Laboratory data

formula	volume of the conventional unit cell (measured)
BaAu5 (P6/mmm, 6 atoms per cell, diffraction)	127.4 Å³, or 21.23 Å³ per atom
CeSiBO5 (P31, Z = 3, diffraction)	271.8 Å³, or 11.32 Å³ per atom
CuI (γ, zincblende, F-43m, Z = 4, 298 K, neutron powder diffraction)	219.7 Å³, or 27.46 Å³ per atom
Ag2F (P-3m1, 3 atoms per cell, 20 K, neutron powder diffraction)	43.65 Å³, or 14.55 Å³ per atom